Formula & Space group & Case & Theory & Remark & Result & experimental value \\
\hline
dicalcium plumbide & P6₃/mmc, no. 194 & - & r2SCAN+rVV10, for the best-conducting or the mean polarisation & above a zero of ε1 at 0.35 eV that is too damped to count & energy of the lowest plasmon for the best-conducting or the mean polarisation 11.61 eV & - \\
NaNiF₅ & C2/c, no. 15 & - & r2SCAN+U & - & density 3.36 g/cm³; energy above competing phases 57 meV/atom & - \\
NaCl-type barium telluride & - & - & PBEsol & - & bulk modulus 32 GPa & bulk modulus 29.4 GPa \\
Ni3Sn-type La₃Al & - & - & r2SCAN & - & formation energy -0.3 eV per atom & - \\
CrO3 & Ama2 & - & r2SCAN & - & density 2.82 g/cm³; cohesive energy 4.64 eV/atom & density 2.82 g/cm³ (single crystal, X-ray density, X-ray diffraction), cohesive energy 1733.6 kJ/mol (298 K) \\
tin & Cmce, no. 64 & - & SCAN & - & density of states within about 0.4 eV of the Fermi level 0.467 states/eV per atom & - \\
Ti2Os3Sb2 & R3m & - & r2SCAN & - & formation energy -0.4 eV per atom & - \\
BaAu(001) surface & Pnma, no. 62 & - & PBE & - & surface energy 0.4 J/m² & - \\
rocksalt scandium monosulfide & Fm3̄m, no. 225 & at a pressure of 4 GPa & r2SCAN & - & electron-phonon coupling constant λ 0.804; electrons' mean free path at 300 K 3.133 nm & ScS (rocksalt, Fm-3m) at ambient pressure: electron–phonon coupling constant 0.61 (ceramic, by McMillan's formula, specific heat with McMillan formula) \\
calcium oxide & - & uniaxial strain ε = +1.6% along [111] & LDA & - & electron effective mass 0.55 electron masses & unstrained CaO (phase not stated): electron mass 0.68 m_e (700 to 800 K, polaron, Hall mobility) \\
B2 AlIr & - & - & PET-OMAD-S (machine-learned potential) & - & formation energy -0.9 eV per atom & formation enthalpy -0.9613 eV/atom (powder, direct synthesis calorimetry) \\
CsCl-type MgY & - & - & PBEsol & doubtful & electron-phonon coupling constant λ 0.540 & - \\
RbNiFeF7 & P4mm & - & r2SCAN & - & formation energy -2.5 eV per atom & - \\
AgGaSiTe₄ & I4̄, no. 82 & - & r2SCAN+rVV10 & - & magnetic moment 0.0 μB per atom & - \\
Ag₂PbZrS₄ & C2/m, no. 12 & - & PBEsol & - & calculated band gap 0.2 eV & - \\
BeSiAs₂ & Pmc2₁, no. 26 & - & HSE06 & - & calculated least direct gap 1.54 eV & - \\